[r2SCAN+U] NaFeO2 (Pna21): largest altermagnetic splitting = 0.21 eV, mean altermagnetic splitting = 0.022 eV, lead of the best altermagnetic order over the best other = 63.6 meV per magnetic atom
[DFT (r2SCAN)] Lu2Co15Cd2 (R-3m): density = 9.67 g/cm³, energy above competing phases = 124 meV/atom, cohesive energy = 4.27 eV/atom, states at Fermi level = 0.69 per eV per atom
[PBE+D3(BJ)] 1T-HfS2 (P-3m1), freestanding sheet, 2 layers: cleavage energy = 0.41 J/m2
[HSE06@PBE] MgO2 (R-3m), (11-20) surface plane, 7.9 Å film: surface ionization energy = 5.91 eV
[HSE06@PBE] ZnO (F-43m), +1% biaxial strain in the (111) plane: calculated band gap = 2.41 eV [experimental value: unstrained ZnO (zinc blende, F-43m): band gap 3.27 eV]
[DFT (r2SCAN)] 2H-AlN: magnetic moment = 0.00 μB/atom
[MACE-MPA-0+D3(BJ) (machine-learned potential)] InGaSeTe, freestanding sheet, two layers, parallel, Se over Te: binding energy of the two layers = 0.210 J/m²
[r2SCAN+rVV10] La2NiBi4 (Amm2), no spin: formation energy = -0.66 eV/atom
[r2SCAN+rVV10] RbICl4 (C2/c): density-of-states mass of the electrons = 6.82 mₑ, electron mass in the lightest direction = 1.30 mₑ, electron mass in the heaviest direction = 8.94 mₑ, electrons' distance to the next band at their edge = 0.17 eV, density-of-states mass of the holes = 8.00 mₑ, hole mass in the lightest direction = 2.95 mₑ
[DFT (PBEsol)] MgS (P63mc), -2.25% biaxial strain in the (11-20) plane, other dimensions held: static dielectric constant = 6.5 [experimental value: unstrained MgS (rock salt, Fm-3m): static permittivity 11]
[hybrid DFT (HSE06)] Ba2CaUO6 (Fm-3m): calculated band gap = 4.16 eV
[DFT-LDA] LaAgSb2 (P4/nmm), at 2 GPa: calculated band gap = 0.00 eV [experimental value: LaAgSb2 (P4/nmm) at ambient pressure: band gap 0 eV (a metal, no gap)]
[DFT (PBEsol)] BaCaAu2 (Pmmn): resistivity at 300 K of a square wire 8 nm wide = 26.0 μΩ cm
[r2SCAN+U+rVV10] Tl2NbVBr6 (P21/m): volume = 29.0 Å³/atom
[r2SCAN+rVV10] EuB2O3F2 (P31m) (remark: the magnetic order is undecided): largest atomic moment = 6.81 μB, magnetisation = 1.05 T, lead of parallel spins over the best other order = 0.0 meV per magnetic atom
[PBE0] Cs2HfF6 (P-3m1): formation energy = -3.60 eV/atom
[DFT (PBEsol)] K3Rh6Ge2Sb4 (I4/mmm): formation energy = -0.45 eV/atom
[r2SCAN+U] MnFe2O2F4 (P-421m): largest atomic moment = 4.20 μB, magnetisation = 0.00 T, lead of parallel spins over the best other order = -149.8 meV per magnetic atom
[DFT (PBEsol)] HfSiC2 (P-4m2): lowest optical phonon at the zone centre (negative if imaginary) = 212.3 cm⁻¹
[DFT (r2SCAN)] ScZrGe (P4/nmm): density = 5.54 g/cm³, energy above competing phases = 64 meV/atom, cohesive energy = 5.28 eV/atom, states at Fermi level = 0.58 per eV per atom
[DD-r2SCANH] TiNF (Pbcm): calculated band gap = 2.18 eV
[r2SCAN+rVV10] wurtzite InN (P63mc): magnetic moment = 0.00 μB/atom
[r2SCAN+U] CsVF6 (R-3): density = 3.64 g/cm³, energy above competing phases = -150 meV/atom
[DFT (PBE)] face-centered cubic Ir: elastic constant C44 = 267.5 GPa, Poisson's ratio (Hill average) = 0.237, longitudinal speed of sound in a polycrystal = 5.490 km/s, transverse speed of sound in a polycrystal = 3.225 km/s, elastic Debye temperature = 437.7 K [experimental value: C44 256 GPa (single crystal, 300 K), Poisson's ratio 0.26, longitudinal speed of sound 5.32 km/s (polycrystal), transverse speed of sound 3050 m/s (fcc), Debye temperature 420 K (calorimetric, fit of specific heat)]